DFT results

CuGa2AsSe2 [Cmc21]; DFT-r2SCAN; highest polar longitudinal frequency 291 cm-1
Ag5Sn [R32], on the lattice of Pd5Sn; DFT-r2SCAN; density of states within about 0.2 eV of the Fermi level 0.234 states/eV per atom; Drude plasma energy (mean over directions) 6.481 eV; Drude plasma energy (in the basal plane) 6.542 eV; Drude plasma energy (along c) 6.359 eV; resistivity times mean free path, ρλ (mean over directions) 12.77 10⁻¹⁶ Ω m²; resistivity times mean free path, ρλ (in the basal plane) 12.01 10⁻¹⁶ Ω m²
Mg3Hf2ZrN6 [C2/m], holes; r²SCAN+SOC; highest power factor over relaxation time (300 K) 18 ×10¹⁰ W/(m K² s); highest power factor over relaxation time (600 K) 48 ×10¹⁰ W/(m K² s); highest power factor over relaxation time (900 K) 80 ×10¹⁰ W/(m K² s)
orthorhombic NiMnPdS4 [Imma, No. 74]; r²SCAN+SOC; spin magnetisation 0.24 T
rhombohedral SrSiF6 [R-3m, No. 166], conduction electrons; r²SCAN+SOC; Seebeck coefficient at 300 K (doping 1e+18 per cm³) -407 μV/K; Seebeck coefficient at 300 K (doping 1e+19 per cm³) -216 μV/K; Seebeck coefficient at 300 K (doping 1e+20 per cm³) -70 μV/K
monoclinic MgBe2S3 [Cc, No. 9]; DFT-r2SCAN; elastic constant (C11) 150 GPa; elastic constant (C12) 57.9 GPa; elastic constant (C13) 40.0 GPa; elastic constant (C22) 152 GPa; elastic constant (C23) 46.5 GPa; elastic constant (C33) 147 GPa
tetragonal La4YAg [P4/mmm, No. 123]; DFT-r2SCAN; plasma frequency 3.16 eV; rms Fermi velocity 3.65 ×10⁵ m/s; resistivity times mean free path 19.1 ×10⁻¹⁶ Ω m²; lowest plasma frequency 1.90 eV; highest plasma frequency 3.63 eV; resistivity times mean free path along best axis 14.6 ×10⁻¹⁶ Ω m²
hexagonal PdAl3(10-11) surface [P63/mmc, No. 194]; DFT-PBEsol (remark: perhaps lowered by a distortion); surface energy 0.61 J/m2
parawollastonite (CaSiO3) [P21/c], at 300 K; DFT-r2SCAN; lattice thermal conductivity (a) 4.1 W/(m K); lattice thermal conductivity (b) 5.8 W/(m K); lattice thermal conductivity (c) 3.6 W/(m K); vs measured: CaSiO3 (wollastonite, P-1): thermal conductivity = 4.03 W/(m K) (polycrystal, 298 K), thermal conductivity = 4.03 W/(m K) (polycrystal, 298 K, average over crystal orientations)
tetragonal Ti4IrBi2 [I4/mcm, No. 140]; DFT-r2SCAN; log moment slope with log volume 2.72; hydrostatic bulk modulus 86.1 GPa
cubic Ni7Si [Fm-3m, No. 225]; DFT-PBEsol; energy of formation -0.24 eV/atom
trigonal PbSi4C4Sn [P3m1, No. 156]; DFT-PBEsol; volume 14.3 Å³/atom
HfZrO4 [Pc], Mg on Hf's site next to a vacancy of O, an ordered alloy; DFT-HSE06; metastable transition level above valence band (+1/0) 0.71 eV; metastable transition level below conduction band (+1/0) 4.87 eV; metastable transition level above valence band (-3/-4) 5.30 eV; metastable transition level below conduction band (-3/-4) 0.28 eV
tetragonal Cd3BeS4 [I-42m, No. 121], Li_Cd center, site 2a at 0 0 0; r²SCAN with HSE06 band edges; zero phonon line (electron capture at charge 0) 2.24 eV; relaxation energy (electron capture at charge 0) 0.56 eV; mean phonon energy (electron capture at charge 0) 33 meV; lower bound on the Huang Rhys factor (electron capture at charge 0) 17.2; classical barrier to nonradiative capture (electron capture at charge 0) 1.25 eV; emission peak if radiative (electron capture at charge 0) 1.68 eV
tetragonal MgCdTe2 [I-42d, No. 122], Te_Cd center, in the growth that favours it most; r²SCAN+rVV10 with HSE06 band edges (remark: further charges may be stable); formation energy with Fermi level at valence band top (charge +2) 0.66 eV; formation energy with Fermi level at valence band top (charge +1) 0.94 eV; formation energy with Fermi level at valence band top (charge 0) 1.63 eV; formation energy with Fermi level at valence band top (charge -1) 3.34 eV; formation energy with Fermi level at valence band top (charge -2) 4.97 eV
Ta2Ru5B2As [P4/mbm]; DFT-r2SCAN; interband ε2 (3 eV) 24; interband ε2 (5 eV) 17
tiemannite (HgSe), on the lattice of CdSe; DFT-r2SCAN (remark: without LO-TO splitting); top optical phonon 124 cm-1; vs measured: unstrained HgSe (F-43m): highest zone-centre phonon = 133 cm⁻¹ (90 K, Raman scattering)
Hg3TeO6 [Ia-3]; DFT-r2SCAN; nearest neighbours (Te–O) 1.94 Å; nearest neighbours (Hg–O) 2.05 Å
monoclinic CoRh2Se4(001) surface [C2/m, No. 12], top layer Se, then Co; DFT-r2SCAN; work function 5.50 eV
V7O13 [P-1]; r²SCAN+U+rVV10; density 4.70 g/cm³; energy above competing phases 4 meV/atom
Rb2AgIrCl6 [Fm-3m]; r²SCAN+rVV10; shear modulus 16.0 GPa; Young's modulus 42.5 GPa; Poisson ratio 0.33; density 4.54 g/cm³; hydrostatic bulk modulus 40.6 GPa; universal anisotropy index 0.39
monoclinic CuMg2IrO6 [P21/c, No. 14]; DFT-r2SCAN; Neel temperature 211 K; mean field temperature 304 K; Curie Weiss temperature -132 K; magnon bandwidth 274 meV; fastest magnon speed 25 km/s; slowest magnon speed 16 km/s
Ag3ReBr2Cl6 [C2/m]; r²SCAN+rVV10; volume 24.1 Å³/atom
BaAgF5 [P-1]; DFT-r2SCAN; nearest neighbours (Ag–F) 1.91 Å; nearest neighbours (Ba–F) 2.60 Å
Li3RhO4 [C2/m]; DFT-r2SCAN; mean spins with what they induce (Rh) 2 μB
trigonal Cu3PO4 [P-3m1, No. 164]; r²SCAN+SOC (remark: The undoped crystal's own electrons and holes change the coefficient by 10 μV/K or more up to 10¹⁹ per cm³ at 600 K and up to 10²⁰ at 900 K, and the second set's often at heavier doping and lower temperature too. Those values, of which some even have their sign reversed, hang on the gap, and on giving electrons and holes the same relaxation time. r2SCAN usually makes a gap too narrow. HSE06 gives these bands a gap of 1.96 eV); undoped carriers of each sign (600 K) 5.3e+17 per cm³; undoped carriers of each sign (900 K) 9.7e+18 per cm³
rhombohedral CaBi(BO3)2 [R-3, No. 148]; DFT-HSE06; electronic permittivity 4.25; refractive index 2.06; birefringence 0.358; reflectance below the gap 0.120; electronic polarisability 15.1 Å³ per formula unit
orthorhombic SrZn3 [Cmcm, No. 63]; DFT-r2SCAN; states at the Fermi level per eV per atom of its element (Sr 4d) 0.69; states at the Fermi level per eV per atom of its element (Zn 3d) 0.006
hexagonal Hg3AsS4Br [P63mc, No. 186]; HSE06+D3; computed least direct gap 2.59 eV
NiPtZn2 [P4/mmm]; DFT-r2SCAN; nearest neighbours (Ni–Zn) 2.60 Å; nearest neighbours (Pt–Zn) 2.60 Å
orthorhombic K2NiVS4 [Fddd, No. 70]; DFT-r2SCAN; electron mass (along a) 10 m_e
monoclinic Al2O3 (100)/tetragonal ZnGeP2 (101) junction; r²SCAN+rVV10; work of separation 0.399 J/m²; shortest distance across 2.00 Å; interface dipole -0.360 eV